ScW [P4/nmm] / DFT-r2SCAN / V/N: 20.2 Å³ per atom
Sr2SiF8 [C2/m] / WC / V/N: 14.2 Å³ per atom
Hf17TiO19N11 [Cm] / DFT-r2SCAN / V/N: 13.8 Å³ per atom
Ti6WZn5 [Cmmm] / DFT-r2SCAN / V/N: 15.4 Å³ per atom
Ru7Co [P-6m2] / DFT-PBEsol / V/N: 13.0 Å³ per atom
CH3KN2O [Pbca] / r²SCAN+rVV10 / V/N: 10.4 Å³ per atom
Tl2PtF6 [Fm-3m] / vdW-DF2 / V/N: 19.3 Å³ per atom
Ta2AlC MAX phase [P6_3/mmc], at p = 15 GPa / DFT-r2SCAN / V/N: 13.4 Å³ per atom
ScCu6Ga6 [Immm] / DFT-r2SCAN / V/N: 13.9 Å³ per atom
Fe4As2O9 [P321] / r²SCAN+U+rVV10 / V/N: 12.3 Å³ per atom
AgInTe2 [C2] / r²SCAN+D3(BJ)-ATM / V/N: 33.6 Å³ per atom [measured: AgInTe2 (I-42d): volume = 33.02 Å³/atom (diffraction)]
LaMg2Ag4 [I4/mmm] / DFT-r2SCAN / V/N: 20.8 Å³ per atom
BeHg2ZnTe4 [R3m] / MACE-MPA-0 (machine-learned potential) / V/N: 31.4 Å³ per atom
FeBi2O6 [Pnnm] / DFT-r2SCAN / V/N: 14.4 Å³ per atom
Y2Ni3ZnGe4 [P-4m2], at 16 GPa / DFT-PBEsol / V/N: 14.4 Å³ per atom
YZn2Ga2 [I4/mmm], at 1.5 GPa / DFT-HSE06 / V/N: 18.0 Å³ per atom
Ti10Ga3As3 [P-62m] / DFT-r2SCAN / V/N: 16.0 Å³ per atom
Nb6CrRu [I4/mmm] / DFT-r2SCAN / V/N: 16.6 Å³ per atom
Sm2Fe3Si5 [P4/mnc] / DFT-r2SCAN / V/N: 15.2 Å³ per atom
PbGe10C3 [Imm2] / DFT-r2SCAN / V/N: 19.7 Å³ per atom
Y2Au4ZnSi3 [P-4m2] / DFT-r2SCAN / V/N: 18.6 Å³ per atom
CsCl-type cobalt aluminide / DFT-r2SCAN / V/N: 11.4 Å³ per atom
Pt2Pd7 [P-62m] / PET-OMAD-S (machine-learned potential) / V/N: 14.8 Å³ per atom
ordered MgSe0.8S0.2 [R-3m] / DFT-r2SCAN / V/N: 19.9 Å³ per atom
Au2AgCu [Immm] / BEEF-vdW / V/N: 17.1 Å³ per atom
TiV2O7 [Pa-3] / DFT-HSE06 / V/N: 15.6 Å³ per atom
ordered HgSe0.25S0.75 [P-43m] / r²SCAN+rVV10 / V/N: 26.4 Å³ per atom
Ni2Al [Cmc2_1] / HISS / V/N: 11.5 Å³ per atom
HfZr2 [P6/mmm] / SevenNet-l3i5 (machine-learned potential) / V/N: 22.6 Å³ per atom
ZrRh2Cu [Fm-3m] / DFT-PBEsol / V/N: 14.7 Å³ per atom
Ge3Si2C [P3m1] / r²SCAN+SOC / V/N: 18.2 Å³ per atom
GaGeP [P3m1] / DFT-r2SCAN / V/N: 21.1 Å³ per atom